DFT results

Within r2SCAN+U, a (10-12) slab of hexagonal Ba3Cr2MoO9 (space group P6_3/mmc, no. 194) (terminated by Ba (out of BaO2) over half a layer of Ba, 2 O (out of BaO2) and Cr, from the bulk band edges) is found to have a surface electron affinity of 1.98 eV.
Within LDA, a freestanding sheet of trigonal HfSnPtS6 (space group P312, no. 149) (2 layers) is found to have a surface electron affinity of 5.29 eV.
A (010) slab of monoclinic TlCuTiTe3 (space group P2_1/m, no. 11) (7.8 Å film) was studied in PBEsol, where its surface electron affinity equals 4.32 eV.
A (103) slab of tetragonal MnAl2Te4 (space group I-42m, no. 121) (terminated by Te over Al, from the bulk band edges) was studied in HSE06, where its surface electron affinity equals 4.13 eV.
Within r²SCAN, a (0001) slab of trigonal holmium oxysulfide (space group P-3m1, no. 164) (terminated by O over Ho, from the bulk band edges) (remark: 4f levels left out) is found to have a surface electron affinity of 2.16 eV.
A (100) slab of triclinic C8H8DyNO9 (space group P-1, no. 2) (terminated by H (out of HO) over H, H, O (out of HO) and CH, from the bulk band edges) was studied in HSE06 (remark: 4f levels left out), where its surface electron affinity equals 2.30 eV.
Within r²SCAN, a (110) slab of orthorhombic Zn2GaO2N (space group Cmc2_1, no. 36) (terminated by ZnGaON over ZnGaON, from the bulk band edges) is found to have a surface electron affinity of 4.64 eV.
A (001) slab of monoclinic potassium iododichloride (space group C2/c, no. 15) (17.3 Å film) was studied in r2SCAN+D3(BJ)-ATM+SOC, where its surface electron affinity equals 4.01 eV.
A (100) slab of double perovskite barium dysprosium niobate (terminated by DyNbO4 over O, from the bulk band edges) was studied in HSE06 (remark: 4f levels left out), where its surface electron affinity equals 1.68 eV.
The (11-20) surface of KLaS2 (space group R-3m) (12.7 Å film) was studied in HISS+SOC, where its surface electron affinity equals 1.68 eV.
Within HSE06, a (011) slab of monoclinic caesium tin chloride (space group P2_1/c, no. 14) (terminated by Cl over Cl and 2 Cs, from the bulk band edges) is found to have a surface electron affinity of 2.55 eV. Experimentally, CsSnCl3 (Pm-3m) has a surface electron affinity of 3.47 eV (film, IPES aligned with DFT DOS).
A (001) slab of tetragonal Sr4ZrTi3O12 (space group P4/mmm, no. 123) (terminated by SrO over TiO2, SrO, TiO2, SrO and TiO2, from the bulk band edges) was studied in r²SCAN, where its surface electron affinity equals 1.57 eV.
Within HSE06, a (101) slab of stannite Cu2HgGeS4 (terminated by half a layer of Hg over S, from the bulk band edges) is found to have a surface electron affinity of 4.44 eV.
Within HSE06, a (110) slab of tetragonal Be2SnGeP4 (space group I-4, no. 82) (terminated by P over BeGe, from the bulk band edges) is found to have a surface electron affinity of 4.18 eV.
Within HSE06, the (001) surface of Sr3Zr2O7 (space group I4/mmm) (ending in O over Sr, from the bulk band edges) is found to have a surface electron affinity of 0.41 eV.
A (101) slab of chalcopyrite CaGeN2 (terminated by half a layer of N over Ca, from the bulk band edges) was studied in HSE06, where its surface electron affinity equals -0.08 eV.